Computed values

Task: estimate the HSE06 result for BaPtIn2Ge (space group I4mm).
Answer: theoretical electronic band gap 0.0 eV

Task: estimate the HSE06 result for ScNiAs (space group F-43m).
Answer: theoretical electronic band gap 0.7 eV

Task: estimate the HSE06+D3 result for Te4O9 (space group P-3).
Answer: theoretical electronic band gap 3.8 eV

Q: What does HSE06 give for SrInO6I (space group P312)?
A: The theoretical electronic band gap is 4.2 eV.

Q: What does HSE06 give for SrAgRu2O8 (space group C2/m)?
A: The theoretical electronic band gap is 0.0 eV.

Task: estimate the HSE06 result for a random alloy of Cu2VAsO7 (space group C2/c).
Answer: theoretical electronic band gap 3.6 eV

Q: What does GGA-PBEsol give for CO2 (space group Ibam)?
A: The theoretical electronic band gap is 6.0 eV.

Task: estimate the HSE06 result for PbBiSe2Br (space group C2/m).
Answer: theoretical electronic band gap 1.5 eV

Q: What does r2SCAN+rVV10 give for Cs2Cu2ZrTe4 (space group C222)?
A: The theoretical electronic band gap is 1.4 eV.

Q: What does HSE06 give for Y2FePt4Si3 (space group P-4m2)?
A: The theoretical electronic band gap is 0.0 eV.

Q: What does evGW@r2SCAN give for In3Al2PSb4 (space group C2) ((001) in-plane biaxial strain of +3%)?
A: The theoretical electronic band gap is 0.8 eV.

Q: What does HSE06 give for AgB (space group I4/mmm)?
A: The theoretical electronic band gap is 0.0 eV.

Q: What does r2SCAN+U+rVV10 give for Ag2PbCuBr6 (space group P1)?
A: The theoretical electronic band gap is 0.0 eV.

Q: What does r²SCAN give for SrSi6N8 (space group Imm2)?
A: The theoretical electronic band gap is 3.7 eV.
In the lab, it shows a band gap of 3.6 eV (powder, diffuse reflectance edge).

Task: estimate the r2SCAN+U result for Mn(HSO4)2 (space group P21/c).
Answer: theoretical electronic band gap 5.2 eV

Q: What does HSE06 give for GeSi2As (space group R-3m)?
A: The theoretical electronic band gap is 0.6 eV.

Task: estimate the r2SCAN+D3(BJ) result for Ca2V2O7 (space group P-1).
Answer: theoretical electronic band gap 3.2 eV
In the lab, it shows a band gap of 2.67 eV (powder, UV-visible absorption edge).

Task: estimate the HSE06+D3 result for GdScS3 (space group Pnma).
Answer: theoretical electronic band gap 2.7 eV
Measurements on it find a band gap of 2.1 eV (optical band gap).

Task: estimate the r2SCAN+U+rVV10 result for Fe(HF2)F2 (space group C2/c).
Answer: theoretical electronic band gap 3.8 eV

Q: What does LDA give for a (001) slab of Ta3Au2 (space group I4/mmm) (t_film = 22.8 Å)?
A: The theoretical electronic band gap is 0.0 eV.

Task: estimate the r²SCAN result for Ru2PdPt8 (space group C2/m).
Answer: theoretical electronic band gap 0.0 eV

Q: What does PBEsol+DMFT give for CrCu3Te2Se2 (space group Cmm2)?
A: The theoretical electronic band gap is 0.0 eV.

Q: What does HSE06 give for Rb2NiSb2 (space group Cmcm)?
A: The theoretical electronic band gap is 1.2 eV.

Task: estimate the HSE06 result for SrCa2(TeO3)3 (space group P21).
Answer: theoretical electronic band gap 4.6 eV

Q: What does HSE06 give for CsNaB2Br8 (space group P-3)?
A: The theoretical electronic band gap is 6.0 eV.

Task: estimate the HLE16 result for cinnabar CdTe (space group P3121) (+2.4% biaxial strain in the (10-10) plane).
Answer: theoretical electronic band gap 0.9 eV
In experiments on unstrained CdTe (β, F-43m), the band gap is 1.44 eV (300 K).

Task: estimate the QSGW result for perovskite BaSnO3.
Answer: theoretical electronic band gap 4.3 eV
Measurements on BaSnO3 (Pm-3m) find a band gap of 2.99 eV (cubic perovskite, single crystal, 297 K, indirect, optical transmission).

Q: What does HSE06 give for BeO (space group F-43m)?
A: The theoretical electronic band gap is 8.7 eV.
Experimentally, BeO (wurtzite, P63mc) has a band gap of 10.6 eV.

Q: What does GW (G₀W₀@PBEsol) give for La3TaO7 (space group C2221)?
A: The theoretical electronic band gap is 5.3 eV.
Experimentally, La3TaO7 (orthorhombic weberite, Cmcm) has a band gap of 4.6 eV.

Q: What does WC give for Al2SiO5 (space group Cmcm)?
A: The theoretical electronic band gap is 5.7 eV.
Experimentally, Al2SiO5 (Pnma) has a band gap of 9.1 eV (single crystal, XPS valence edge plus core-level electron energy loss onset).

Q: What does optB88-vdW give for Au5Zn (space group P-62m) (-1.5% uniaxial strain along [0001], other dimensions held)?
A: The theoretical electronic band gap is 0.0 eV.

Task: estimate the r²SCAN result for NbGe (space group P213).
Answer: theoretical electronic band gap 0.0 eV